Calculated properties

When MgCu₂SiTeSe₃ in Cm is calculated with r2SCAN, the calculated energy band gap is 1.1 eV.
When In₂BaO₄ in P2₁/c is calculated with r2SCAN+rVV10, the calculated energy band gap is 1.9 eV. When it is measured, the band gap is 2.8 eV (monoclinic, powder, diffuse reflectance).
When Ti₂WSiC₄ in P3m1 is calculated with HSE06, the calculated energy band gap is 0.0 eV.
When GaIn₂P₂As in Cm (in the unit cell of In₂GaP₂Sb) is calculated with HSE12+SOC, the calculated energy band gap is 0.9 eV.
We ran HSE06 on BaH2Cl4 in Fddd and found that its calculated energy band gap is 6.9 eV.
When Pt4Te in P-421c is calculated with LAK, the calculated energy band gap is 0.0 eV.
We ran r2SCAN+rVV10 on ScPdBiSe₃ in P2₁/m and found that its calculated energy band gap is 0.2 eV.
We ran HSE06 on K₃ErSi₃O₁₀H₂ in Pnma (remark: 4f levels left out) and found that its calculated energy band gap is 6.5 eV.
When ZrN₂I₄ in P1̄ is calculated with HSE06, the calculated energy band gap is 1.1 eV.
We ran r2SCAN+U on Co₂Cs₃F₉ in C2/c and found that its calculated energy band gap is 2.4 eV.
We ran HSE06 on Sn₂TiO₆ in P3̄1c and found that its calculated energy band gap is 4.1 eV.
We ran HSE06 on Ti₃K₅F₁₄ in P4/mnc and found that its calculated energy band gap is 3.1 eV.